Computed values

Crystal	Symmetry	Case	Method	Computed E_gap [eV]	experiment
CsAlI4	I-4	-	G0W0 with spin-orbit coupling	5.76	-
VWCN	R3m	-	GGA-PBEsol	0.00	-
CsNb2HO5	P2	-	HSE	2.85	-
MgMn4Se5	Cmcm, no. 63	-	HSE	2.45	-
AgBaTe3Y	Cmcm, no. 63	-	HSE	1.36	-
Cu3Au-type Ir3Zr	-	-1.5% biaxial strain in the (001) plane	revPBE	0.00	-
rhombohedral Al4C3	-	at 10 GPa	r²SCAN	1.66	Al4C3 (R-3m) at ambient pressure: band gap = 2.3 eV (single crystal, optical absorption)
β-ClHfN	-	start: r²SCAN	GW (G₀W₀@r2SCAN)	3.53	band gap = 3.5 eV (β, indirect, approximate)